Calculated properties

Calculations on Fm-3m Al(100) on Cmcm InBr(111), fit 4 with r2SCAN+rVV10 yield a shortest interfacial contact distance of 2.74 Å and a potential step due to the interface dipole of -0.140 eV.

With DFT (r2SCAN), we obtain for Co4 Ir1 S8 in #12 an electronic DOS at the Fermi energy of 0.11 per eV per atom.

With DFT (r2SCAN), we obtain for the (010) surface plane of Al18 Mn8 Ni9 Ti1 in #12 a surface energy γ of 1.8 J/m^2.

Calculations on In2 S8 Zn5 in #119 with DFT (r2SCAN) (remark: signs depend on the cell's orientation) yield a second-order nonlinear coefficient d31 of 15.1 pm/V.

With DFT (r2SCAN), we obtain for the (0001) surface plane of 6H-perovskite Ba3InRu2O9 (outermost layer half a layer of In, subsurface 3 O) a Δz of surface In (positive away from the slab center) of 0.27 Å.

Calculations on Ag5 Cl12 La2 in #2 with r2SCAN+rVV10 yield a volume of 24 A^3/atom.

With r2SCAN+rVV10, we obtain for C14H14O6 in #2 an electron DOS mass m_de of 11 m0, a conduction band effective density of states N_c at 300 K of 9e+20 cm^-3, an E_CB2 − E_CB1 of 0.17 eV, an effective mass (holes) of 4.2 m0, a valence band DOS mass of 4.5 m0 and a N_V (300 K) of 2.4e+20 cm^-3.

With PBE0, we obtain for a Mg-on-Hf substitution paired with a Sr-on-Hf substitution (Mg_Hf–Sr_Hf) in monoclinic HfO2 in #14 (remark: the host may rearrange around Mg_Hf–Sr_Hf(-2)) an association energy for (Mg_Hf-Sr_Hf)²⁻ from Mg_Hf⁰ + Sr_Hf²⁻ (positive = bound) of 1.33 eV.

Calculations on a random alloy of Al0.633Mn0.367Sb in F-43m with r2SCAN+rVV10 yield a volume of 29 A^3/atom.

Calculations on Ba5Nb4O15 in P-3m1 with hybrid DFT (HSE06) yield a theoretical band gap of 4.2 eV. Experimentally, it has a band gap of 3.78 eV (powder, diffuse reflectance).

With DFT (r2SCAN), we obtain for BaDy2O4 in Pnma (at 300 K) an intragrain lattice thermal conductivity along a for a grain size of 100 nm of 2.8 W/(m K), a κ_L ∥ b (within one 100 nm grain) of 6.7 W/(m K) and a lattice contribution to the thermal conductivity along c within one grain of size 100 nm of 2.4 W/(m K).

Calculations on p-type carriers in ordered Mg0.5Cd0.5Se in #26 with r2SCAN with spin–orbit coupling yield a 600 K Seebeck coefficient when doped to 1e+18 carriers per cubic centimeter of 656 μV/K, a 600 K Seebeck coefficient when doped to 1e+19 carriers per cubic centimeter of 458 μV/K, a 600 K Seebeck coefficient when doped to 1e+20 carriers per cubic centimeter of 265 μV/K and a 600 K Seebeck coefficient when doped to 1e+21 carriers per cubic centimeter of 104 μV/K.

Calculations on Ac1 Mg1 Rb1 Se3 in #11 with r2SCAN+rVV10 yield an absolute value of eQV_zz/h at the magnesium nucleus of 4.76 MHz, a Mg NQR frequency ν_NQR (highest line) of 1.28 MHz, an actinium electric field gradient (V_zz) of 18.4 ×10²¹ V/m² and an EFG asymmetry parameter η at the Ac site of 0.18.

With hybrid DFT (HSE06), we obtain for Ge2 Hg1 Ni1 O6 in #15 a theoretical minimum vertical gap between the valence and conduction bands of 2.91 eV and a theoretical E_g (with SOC) of 2.85 eV.

With r2SCAN+rVV10, we obtain for Cs1 Ge1 O1 Rb1 S1 Se1 in #12 a S 3p electron count per atom (filled states) of 4.9 and a centroid of the occupied S 3p PDOS (E_VBM = 0) of -1.02 eV.

Calculations on Br1 K1 O4 in #62 with DFT (r2SCAN) yield an effective mass of holes in the b direction of 6.4 m0, a hole eff. mass (c direction) of 10 m0 and an effective mass of holes in the a direction of 28 m0.

With r2SCAN+U, we obtain for F6 Mn2 Sr1 in #12 an average phonon frequency of the Sr atoms of 132 cm-1, an average phonon frequency of the Mn atoms of 206 cm-1 and an average phonon frequency of the F atoms of 251 cm-1.

With PET-OMat-S (machine-learned potential), we obtain for Ag5 Co1 Fe3 Ni1 in #6 a ΔE_f of 0.4 eV per atom.

Calculations on the (011) surface plane of La2 Na1 O6 Sb1 in #14 with r2SCAN+U yield a surface ionization potential of 4.5 eV.

With DFT (r2SCAN), we obtain for Be1 Mg1 P4 Si1 Sn1 in #82 a volumetric mass density of 3.072 g cm⁻³, a mean nearest-neighbour distance of 2.312 Å, a cell length a of 5.437 Å, a cell length c of 11.12 Å and a mean distance between the magnesium site and the 4 closest atoms of 2.480 Å.

Calculations on L12 Pt3Zn in Pm-3m with DFT (r2SCAN) yield a pressure shift rate of the highest-frequency vibrational mode of 2.2 cm-1/GPa, a mode Grüneisen parameter of the highest-frequency phonon of 2.63, a minimum mode Grüneisen parameter γ_min (ω ≥ 50 cm-1) of 2.63 and a B of 236 GPa.

Calculations on Mo1 O5 P1 in #43 with r2SCAN+U yield a maximum spin moment within an atomic sphere of 0.44 μB, an avg. spin splitting (VBM − 1 eV to VBM) of 0.015 eV, an average spin splitting within 1 eV above the conduction band minimum of 0.020 eV and a stabilization energy of the best altermagnetic state over the best competing magnetic state of 0.1 meV per magnetic atom.

With DFT (r2SCAN), we obtain for Ir5 Ta4 Zn1 in #123 an interband imaginary permittivity ε″ at 3 eV of 24 and an interband imaginary permittivity ε″ at 5 eV of 12.

Calculations on Br3 K1 Mn1 in #62 with hybrid DFT (HSE06) yield a theoretical minimum vertical gap between the valence and conduction bands of 4.42 eV.

With r2SCAN+U, we obtain for Ca1 O8 V4 in #8 an elastic modulus c46 of 0.4 GPa.

With r2SCAN+rVV10, we obtain for Co2VTe3 in P21/m a Co–Co nearest-neighbor distance of 2.47 Å, a shortest Co–Te bond length of 2.53 Å and a shortest Co–V bond length of 2.57 Å.

With SCAN, we obtain for Heusler TiCu2Al a volume of 13 A^3/atom. Experiment gives it a volume of 13.66 Å³/atom (diffraction).

Calculations on Al1 Bi1 Sr1 in #62 with r2SCAN+rVV10 yield an interband imaginary permittivity ε″ at 0.5 eV of 7.5, an interband imaginary permittivity ε″ at 0.75 eV of 5.1, an interband imaginary permittivity ε″ at 1 eV of 4.5, an interband imaginary permittivity ε″ at 1.25 eV of 7.6, an interband imaginary permittivity ε″ at 1.5 eV of 14 and an interband imaginary permittivity ε″ at 2 eV of 19.

With MS2, we obtain for triphylite (LiFePO4) a local spin moment on Fe of 3.34 μB. In experiments on it, the ordered moment is 3.93 μB (olivine, single crystal, for Fe, 10 K, single-crystal neutron diffraction).

Calculations on Cr1 Li2 O4 in #148 with DFT (r2SCAN) yield an in-plane (ab) electron effective mass of 26 m0 and a m_e*[001] of 43 m0.

Calculations on FeNi5Ir2 in Pbam with DFT (r2SCAN) yield an average Bader volume of Fe of 9.6 Å3, an average Bader volume of Ni of 10.3 Å3 and an average Bader volume of Ir of 16.6 Å3.

Calculations on As2 Fr4 Hg1 in #166 with r2SCAN+rVV10 yield an electron DOS mass m_de of 0.23 m0, a conduction band effective density of states N_c at 300 K of 2.8e+18 cm^-3, an E_CB2 − E_CB1 of 1.33 eV, an effective mass (holes) of 1.1 m0, a valence band DOS mass of 2.1 m0 and a N_V (300 K) of 7.7e+19 cm^-3.